Computed values

We ran r2SCAN+rVV10 on GaPSe2S2 [C2] and found that its calculated lowest direct bandgap is 2.27 eV.
We ran hybrid DFT (HSE06) on Hg3ZnTe4 [I-42m] and found that its calculated lowest direct bandgap is 0.47 eV.
When Rb₂BeH₄ [Pnma, No. 62] is calculated with hybrid DFT (HSE06), the calculated lowest direct bandgap is 5.82 eV and the calculated band-gap energy (incl. SOC) is 5.78 eV.
When Rb₂AgICl₄ [C2/c, No. 15] is calculated with r2SCAN+rVV10, the calculated lowest direct bandgap is 2.54 eV and the calculated band-gap energy (incl. SOC) is 2.38 eV.
We ran hybrid DFT (HSE06) on SrCu2GeS4 [I-42m] and found that its calculated lowest direct bandgap is 1.97 eV and its calculated band-gap energy (incl. SOC) is 1.97 eV. Experimentally, SrCu2GeS4 (trigonal) has a band gap of 2.8 eV.
We ran hybrid DFT (HSE06) on NaAl(CO₃)(OH)₂ [Imma, No. 74] and found that its calculated lowest direct bandgap is 7.26 eV and its calculated band-gap energy (incl. SOC) is 7.06 eV.
When AgCd₂GaSe₄ [Cm, No. 8] is calculated with r2SCAN+rVV10, the calculated lowest direct bandgap is 0.12 eV. Measurements on AgCd2GaSe4 (Pmn21) find a band gap of 1.7 eV (293 K, optical absorption edge).
When SrRhRuO₆ [P312, No. 149] is calculated with hybrid DFT (HSE06), the calculated lowest direct bandgap is 1.29 eV.
We ran hybrid DFT (HSE06) on CsCaNpCl₆ [P3̄1c, No. 163] and found that its calculated lowest direct bandgap is 3.95 eV.
When CaB₆O₄N₄ [C2/c, No. 15] is calculated with hybrid DFT (HSE06), the calculated lowest direct bandgap is 6.09 eV, the theoretical density is 2.48 g/cm3 and the energy relative to competing phases is 30 meV atom⁻¹.
When Na₃InF₆ [R3̄, No. 148] is calculated with DFT (r2SCAN), the calculated lowest direct bandgap is 6.31 eV.
When NbAsO₃ [C2/c, No. 15] is calculated with r2SCAN+rVV10, the calculated lowest direct bandgap is 1.72 eV.